Computed values

With r2SCAN, we obtain for double perovskite LiPr2OsO6 (calculated at 600 K) a κph ∥ a of 2.0 W/(m K), a LTC along the b-axis of 1.6 W/(m K) and a κL along c of 2.2 W/(m K).
With r²SCAN+rVV10, we obtain for chalcopyrite copper indium telluride (calculated at 300 K) a κph ∥ a of 8.1 W/(m K), a LTC along the b-axis of 8.1 W/(m K) and a κL along c of 7.7 W/(m K). Experiment gives it a thermal conductivity of 4.8 W/(m K) (300 K, less the electrons' part) and a thermal conductivity of 4.9 W/(m K) (chalcopyrite, 300 K).
With r2SCAN, we obtain for BaBe2N2 (I4/mcm) (at 300 K) a κph ∥ a of 17 W/(m K), a LTC along the b-axis of 17 W/(m K) and a κL along c of 5.4 W/(m K).
Calculations on paracelsian (barium aluminosilicate) (calculated at 300 K) with r2SCAN yield a κL of 3.5 W/(m K), a lattice thermal conductivity without isotope scattering of 3.5 W/(m K), a lattice thermal conductivity at a grain size of 100 nm of 2.5 W/(m K), a lattice component of thermal diffusivity of 1.9 mm²/s, an isochoric volumetric heat capacity of 1.86 MJ/(m³ K) and a mode-heat-capacity-weighted average anharmonic linewidth as a percentage of frequency of 1.4. In experiments on BaAl2Si2O8 (celsian, C2/c), the thermal conductivity is 3.25 W/(m K) (298 K).
Calculations on ZnSeO4 (zinc selenate) (Cmcm, no. 63) (calculated at 600 K) with r2SCAN yield a κL of 1.8 W/(m K), a lattice thermal conductivity without isotope scattering of 1.8 W/(m K), a lattice thermal conductivity at a grain size of 100 nm of 1.7 W/(m K), a lattice component of thermal diffusivity of 0.59 mm²/s, an isochoric volumetric heat capacity of 3.10 MJ/(m³ K) and a mode-heat-capacity-weighted average anharmonic linewidth as a percentage of frequency of 7.3.
With r²SCAN+rVV10, we obtain for Mg3Si4O10(OH)2 (P-1, no. 2) (calculated at 300 K) a κL along c of 2.8 W/(m K). As measured, it has a thermal conductivity of 5.19 W/(m K) (talc, 298 K, natural).
With r²SCAN+U, we obtain for Ba3CrNb2O9 (P-3m1, no. 164) (calculated at 600 K) (remark: metallic, and in good metals electrons carry most of the heat; the lattice part leaves out scattering by electrons, so may be too high) a κL of 4.6 W/(m K), a lattice thermal conductivity without isotope scattering of 4.6 W/(m K), a lattice thermal conductivity at a grain size of 100 nm of 3.4 W/(m K), a lattice component of thermal diffusivity of 1.6 mm²/s, an isochoric volumetric heat capacity of 2.94 MJ/(m³ K) and a mode-heat-capacity-weighted average anharmonic linewidth as a percentage of frequency of 3.6.
With r2SCAN, we obtain for ScVO4 (scandium vanadate) (Cmcm, no. 63) (calculated at 300 K) a κph ∥ a of 13 W/(m K), a LTC along the b-axis of 7.3 W/(m K) and a κL along c of 11 W/(m K).